DFT results

| formula | space group | system | expt. | method | atomic volume [Å3/atom] |
|---|---|---|---|---|---|
| Ni$_{3}$GeS | #26 | - | - | r2SCAN+rVV10 | 13 |
| VPtS3Se | P3m1 | spins alternating (0001) planes | - | rev-vdW-DF2 | 19 |
| Sc$_{8}$CO$_{4}$N$_{3}$ | #166 | - | - | r²SCAN | 11 |
| Cs$_{2}$Na$_{2}$B$_{10}$O$_{17}$ | #15 | - | volume 12.22 Å³/atom (diffraction) | r²SCAN | 12 |
| LuV$_{x}$P$_{1-x}$O$_{4}$ (x = 0.25) | #141 | random substitutional alloy | - | r²SCAN | 12 |
| Ca$_{2}$AlVO$_{6}$ | #225 | - | - | r²SCAN | 10 |
| Fe$_{3}$Co | #139 | - | - | r²SCAN | 11 |
| LaGa$_{2}$Al$_{2}$ | #139 | - | - | vdW-DF3-opt2 | 20 |
| MgCdSeTe | #160 | at 1 GPa | - | WC | 29 |
| CsZnNpS3 | Cmcm | - | - | r2SCAN+rVV10 | 28 |
| Au$_{4}$CuBi$_{4}$ | #121 | at 2 GPa | - | PET-OMat-S (machine-learned potential) | 24 |
| CuMg$_{2}$AlTe$_{4}$ | #82 | - | - | r²SCAN | 30 |
| LiGaS$_{2}$ | #122 | - | LiGaS2 (Pna21): volume 19.90 Å³/atom (diffraction) | HSE06 | 20 |
| CaPdIn$_{2}$ | #63 | - | - | r2SCAN+rVV10 | 22 |
| YCuF$_{5}$ | #15 | - | - | r2SCAN+U | 14 |
| LaNiPt$_{3}$B | #191 | - | - | r²SCAN | 16 |
| RhPd$_{5}$ | #123 | -1% biaxial strain in the (100) plane | - | PBEsol | 14 |
| Ti$_{4}$CuAu | #123 | - | - | r²SCAN | 16 |
| Cu$_{2}$Pd$_{3}$Te$_{4}$ | #8 | - | - | r2SCAN+rVV10 | 21 |
| Co$_{6}$RhPd | #225 | - | - | r²SCAN | 12 |
| LaYFe$_{2}$CSi$_{2}$ | #8 | +2.4% uniaxial strain along [010] | - | r²SCAN | 17 |
| h-BN-type MgO | - | at 8 GPa | MgO (Fm-3m) at ambient pressure: volume 9.34 Å³/atom (diffraction) | PBEsol+D3 | 10 |
| RbTlS | #156 | - | - | SevenNet-0 (machine-learned potential) | 40 |
| C$_{6}$H$_{9}$N$_{3}$S$_{2}$ | #4 | - | - | rVV10 | 12 |